Crystal & Space group & System & Functional & Remark & Result & observed \\
\hline
non-crystalline La–Hf–O (19 at.% La, 17.5 at.% Hf and 63.5 at.% O) & - & - & r2SCAN+rVV10 & a learned potential made the glass & density ρ 7.533 g cm⁻³; Young's modulus 96.637 GPa; average number of nearest neighbors per cation 6.443; avg. bond length 2.302 Å; E_form -3.751 eV/atom & - \\
Ti4C2ON & P2/m & - & DFT (r2SCAN) & - & Ti 3d PDOS at EF (states/eV/Ti atom) 0.62; C 2p PDOS at EF (states/eV/C atom) 0.076; O 2p PDOS at EF (states/eV/O atom) 0.095; N 2p PDOS at EF (states/eV/N atom) 0.10 & - \\
MoFe2Si & P4/mmm & - & DFT (r2SCAN) & - & imaginary part of the interband dielectric function at 0.5 eV 31; imaginary part of the interband dielectric function at 0.75 eV 37; imaginary part of the interband dielectric function at 1 eV 47; imaginary part of the interband dielectric function at 1.25 eV 41; imaginary part of the interband dielectric function at 1.5 eV 37; imaginary part of the interband dielectric function at 2 eV 29 & - \\
Fe4ScY & F-43m & - & DFT (r2SCAN) & - & imaginary part of the interband dielectric function at 3 eV 14; imaginary part of the interband dielectric function at 5 eV 6.8 & - \\
ZnK3B5O10 & P2_1/c & - & DFT (r2SCAN) & - & energy offset between the first and second valence bands 0.00 eV & - \\
Mg5Pd6Au & Immm & - & DFT (r2SCAN) & - & incompressibility 116 GPa & - \\
F-43m ThNiSn(110) on Fm-3m SnTe(110) & - & - & r2SCAN+rVV10 & - & ideal work of separation (W_sep) 1.99 J m⁻²; shortest nearest-neighbor distance across the interface 2.71 Å; dipole-induced potential shift at the interface -1.24 eV & - \\
Si2MoWO10 & P-1 & - & r2SCAN+D3(BJ) & - & formation energy from the elements -2.47 eV/atom & - \\
Ba3SrCl8 & I4/mmm & - & r2SCAN+rVV10 & - & energy offset between the first and second valence bands 0.00 eV & - \\
mayenite electride (Al7Ca6O16) & - & - & DFT (r2SCAN) & - & Ca 3d PDOS at EF (states/eV/Ca atom) 0.066; Al 3p PDOS at EF (states/eV/Al atom) 0.038; O 2p PDOS at EF (states/eV/O atom) 0.015 & - \\
ScP & P6_3/mmc & - & DFT (r2SCAN) & - & cell volume per atom 19.5 Å3/atom & ScP (Fm-3m): volume 18.74 Å³/atom (diffraction) \\
Ga2InP2Sb (010) surface & Imm2 & slab thickness = 4.1 Å & optB88-vdW & doubtful: it includes the strain energy of another functional's geometry & γ_surf 0.57 J m⁻² & - \\
GaZn2CuTe4 & I-42m & - & r2SCAN + spin-orbit coupling & The undoped crystal's own electrons and holes change the coefficient by 10 μV/K or more up to 10¹⁸ per cm³ at 900 K, and the second set's often at heavier doping and lower temperature too. Those values hang on the gap, and on giving electrons and holes the same relaxation time. r2SCAN usually makes a gap too narrow. HSE06 gives these bands a gap of 1.54 eV & Seebeck tensor component Saa at 600 K without doping -318 uV/K; Seebeck tensor component Saa at 900 K without doping -195 uV/K; thermoelectric power of the undoped crystal parallel to the c axis at 600 K -189 uV/K; thermoelectric power of the undoped crystal parallel to the c axis at 900 K -54 uV/K & - \\
UCoI6 & P-1 & - & r2SCAN+U+rVV10 shifted to the HSE06 gap & - & refractive index at 589 nm in a direction 29° from the b axis 2.16; refractive index at 56° from [001] at a wavelength of 589 nm 2.17; real part of the refractive index at 589 nm with the electric field 12° off the a axis 2.31 & - \\
Sn6Fe6Er & Cmcm & - & DFT (r2SCAN) & - & n(Sn 5p) per atom summed over filled states 2.9; mean energy of the filled tin 5p states measured from the Fermi level -3.86 eV & - \\
Ho3Ga5O12 & Ia-3d & - & DFT (r2SCAN) & 4f levels left out & energy above the hull (EAH) 0.0 meV atom⁻¹; density ρ 7.51 g cm⁻³ & - \\
Ti2FePtSb2 & I-42d & Sb vacancy, in the growth that favours it most & r2SCAN with HSE06 band edges & - & formation energy (charge +2, Fermi level at VBM) 3.28 eV; formation energy (charge 0, Fermi level at VBM) 4.31 eV; formation energy (charge -1, Fermi level at VBM) 5.00 eV; formation energy (charge -2, Fermi level at VBM) 5.79 eV; formation energy (charge -3, Fermi level at VBM) 6.82 eV & - \\
BaCdS2O8 & C2/m & - & DFT (r2SCAN) & - & energy offset between the first and second valence bands 0.04 eV & - \\
ordered HgS0.75Se0.25 & P3m1 & - & PET-MAD-S 1.6 (machine-learned potential) & - & single-crystal elastic constant C44 10.63 GPa; Poisson's ratio νH in the Hill approximation 0.386; longitudinal wave velocity of the polycrystalline aggregate 3.022 km/s; S-wave velocity of the polycrystalline material 1.301 km/s; Debye temperature from elastic constants 145.8 K & - \\
UH8C14O6 & C2/m & - & r2SCAN+rVV10 & - & net spin moment 0.00 μB per atom & - \\
Cr3C2 & Cmcm & +3% biaxial strain in (001), no Poisson relaxation & DFT (PBEsol) & - & electronic DOS in a window of about ±0.2 eV centered on the Fermi energy 0.769 states/eV per atom; strain energy Es 34.52 meV atom⁻¹; ⟨σ∥⟩ (tension positive) 19.95 GPa & - \\
MgTiO2 & P-1 & - & hybrid DFT (HSE06) & - & calculated Eg^dir 1.61 eV; density ρ 4.48 g cm⁻³; E_hull (compound itself excluded from the hull) 127 meV atom⁻¹ & - \\
HfAg3F7 & Cm & free carriers (electrons) & r2SCAN + spin-orbit coupling & - & S (900 K, doping 1e+18 cm⁻³) -585 uV/K; S (900 K, doping 1e+19 cm⁻³) -387 uV/K; S (900 K, doping 1e+20 cm⁻³) -198 uV/K; S (900 K, doping 1e+21 cm⁻³) -62 uV/K & - \\
A15 AlV3 & - & - & rSCAN & - & formation energy from the elements -0.17 eV/atom & - \\